First-principles data

compound, symmetry, case, lab value, theory, remark, result
ReRb2S4, Pnma, -, -, r2SCAN+rVV10, -, μ0M 0.057 T; DOS spin polarization at EF 99 %
Ga2Mg2Ca2Sr, R-3m, -, -, DFT (r2SCAN), -, PDOS(EF) of strontium 4d orbitals per eV per atom of Sr 0.30; PDOS(EF) of calcium 3d orbitals per eV per atom of Ca 0.39; PDOS(EF) of gallium 4s orbitals per eV per atom of Ga 0.004; PDOS(EF) of gallium 4p orbitals per eV per atom of Ga 0.39
IrTiP, P21/m, -, -, DFT (r2SCAN), -, PDOS(EF) of titanium 3d orbitals per eV per atom of Ti 0.72; PDOS(EF) of iridium 5d orbitals per eV per atom of Ir 0.21; PDOS(EF) of phosphorus 3p orbitals per eV per atom of P 0.051
AlCuTeS, Cc, electron carriers, -, r2SCAN+SOC, -, thermoelectric power (TEP) at 600 K with doping of 1e+18 per cubic centimetre -584 μV/K; thermoelectric power (TEP) at 600 K with doping of 1e+19 per cubic centimetre -388 μV/K; thermoelectric power (TEP) at 600 K with doping of 1e+20 per cubic centimetre -207 μV/K; thermoelectric power (TEP) at 600 K with doping of 1e+21 per cubic centimetre -74 μV/K
CsRb3Cr2O8, P-3m1, -, -, DFT (r2SCAN), -, average QTAIM charge of Cs 0.89 e; average QTAIM charge of Rb 0.89 e; average QTAIM charge of Cr 2.17 e; average QTAIM charge of O -0.99 e
CrF4 (chromium(IV) fluoride), P21/c, -, -, r2SCAN+U+rVV10, -, μ0M 0.40 T
1T-palladium disulfide, -, -, PdS2 (Pbca): band gap = 0.7 eV, hybrid DFT (HSE06), -, calculated band gap Eg 0.00 eV
InAgGeTe4, I-4, "In vacancy defect, in the growth that favours it most", -, r2SCAN+rVV10 with HSE06 band edges, further charges may be stable, ΔHf (EF = E_VBM + Eg/2) 1.04 eV
TaTiCa2N4, P2/m, -, -, DFT (r2SCAN), -, "resistivity × MFP, worst axis 18.2 ×10⁻¹⁶ Ω m²"
hexagonal strontium nickelate, -, -, -, DFT (r2SCAN), -, calculated Eg^dir 1.770 eV
KZrHP2O8, P2/c, "K-site Ba, site 2e at 0 0.02 0.25, in the growth that favours it most", -, r2SCAN with HSE06 band edges, further charges may be stable, ΔHf (EF = E_VBM + Eg/2) 0.56 eV
IrTeSe4, C2/m, -, -, r2SCAN+rVV10, "metallic, and in good metals electrons carry most of the heat", B/G ratio 1.75; longitudinal acoustic velocity 3.21 km s⁻¹; shear sound velocity 1.83 km s⁻¹; mean sound speed 2.03 km s⁻¹; Debye temperature 213 K; κ_min 0.47 W/m-K
Si (111) covered by NiAs2, -, -, -, DFT (r2SCAN), -, interface energy 0.79 J/m²
Hg2Ge2As3P, C2, holes, -, r2SCAN+SOC, "The undoped crystal's own electrons and holes change the coefficient by 10 μV/K or more up to 10¹⁹ per cm³ at 300 K, up to 10¹⁹ at 600 K and up to 10²⁰ at 900 K, and the second set's often at heavier doping and lower temperature too. Those values, of which some even have their sign reversed, hang on the gap, and on giving electrons and holes the same relaxation time. r2SCAN usually makes a gap too narrow. HSE06 gives these bands a gap of 0.04 eV", maximum S²σ/τ at 300 K 7.0 ×10¹⁰ W/(m K² s); maximum S²σ/τ at 600 K 25 ×10¹⁰ W/(m K² s); maximum S²σ/τ at 900 K 48 ×10¹⁰ W/(m K² s)
FeTiZr, Imma, -, -, DFT (r2SCAN), -, elastic shear modulus 48.5 GPa; elastic modulus 127 GPa; ν 0.31; volumetric mass density 6.39 g cm⁻³; bulk modulus of elasticity 108 GPa; elastic anisotropy index Aᵁ 0.59
NZP-type rubidium zirconium phosphate, -, Zr-site Al, -, r2SCAN with HSE06 band edges, further charges may be stable, ZPL of the conduction-band-to-defect transition (initial charge state 0) 4.59 eV; Franck–Condon shift for electron capture at charge 0 1.58 eV; mean phonon energy of the q → q − 1 electron-capture transition with q = 0 87 meV; Huang–Rhys factor (lower bound) for electron capture in the 0 charge state 18.0; classical energy barrier to non-radiative electron capture by the defect in charge state 0 1.44 eV; peak emission energy Eem for electron capture at charge 0 (if radiative) 3.02 eV
Mn3CdSe2Te2, R3m, at 2 GPa, -, hybrid DFT (HSE06), not the ground state, calculated band gap Eg 0.96 eV
Heusler HfCu2Al, Fm-3m, -, -, hybrid DFT (HSE06), -, V/N 14.9 Å³/atom
Sr2Na4SiP4, Cc, -, -, DFT (r2SCAN), -, calculated band gap Eg 1.28 eV
Cu2Pd2LaCa, P-3m1, -, -, DFT (r2SCAN), -, 450 nm reflectance 51 %; 550 nm reflectance 49 %; 633 nm reflectance 46 %; 650 nm reflectance 46 %
"Pmc21 ScAlN2(110) [wurtzite (10-10)] on P4/nmm LaSF(101), fit 3", -, -, -, r2SCAN+rVV10, -, separation work 1.16 J/m²; shortest film–substrate distance 1.88 Å; interface dipole -0.780 eV
CrZn2F6, P21/c, -, -, r2SCAN+U, -, net magnetization 0.44 Bohr magnetons per atom
BeMgTe2, Pmn21, at 600 K, -, r2SCAN+rVV10, -, "lattice thermal conductivity along the a axis 6.7 W/m-K; lattice thermal conductivity along the b axis 5.2 W/m-K; κL,c 5.5 W/m-K"
AlPt2Ti, P4/mmm, -3% biaxial strain in the (001) plane, -, PET-MAD-S 1.6 (machine-learned potential), -, V/N 14.3 Å³/atom